With HSE, we obtain for LaOBr (P4/nmm) a calculated E_g (direct) of 5.30 eV, a calculated band gap with SOC of 5.13 eV and a calculated direct band gap with SOC of 5.13 eV. Experiment gives it a band gap of 5.35 eV (powder, diffuse reflectance).
With Boltzmann equation in r2SCAN, we obtain for monoclinic Zn3Si2O7 (P2_1) (temperature: 300) a r2SCAN direction-averaged lattice thermal conductivity κ_L at 300 K of 7.9 W/(m K), a lattice thermal conductivity along the least conductive direction at 300 K (BTE, r2SCAN) of 5.65 W/(m K), a ratio of κ_L in the most conductive direction to that in the least conductive at 300 K (Boltzmann transport, r²SCAN) of 1.67, a mean fractional phonon linewidth at T = 300 K from r²SCAN Boltzmann transport calculations of 1.40 % and a r2SCAN BTE coherent share of κ_lat at 300 K of 4.00 %.
With PET-OMat-S+D3(BJ) (machine-learned potential), we obtain for orthorhombic ordered CdS0.4Te0.6 (Imm2) a K_0 of 45 GPa.
Calculations on tetragonal Y2Ni3RuSi4 (P-4m2) with r²SCAN yield a real part of the dielectric function at 633 nm of -1.8 and an ε_2 at 633 nm of 15.